Q: What does r²SCAN give for B2 nickel monoaluminide (#221)?
A: The zero point swelling is 0.64 % of volume, the volume at 300 K is 11.89 Å³/atom, the density at 300 K is 5.98 g/cm³, the static bulk modulus is 176 GPa, the bulk modulus at 0 K is 172 GPa and the bulk modulus at 300 K is 168 GPa.
As measured, it has a volume of 11.96 Å³/atom (diffraction), a density of 5.86 g/cm³ and a bulk modulus of 158 GPa.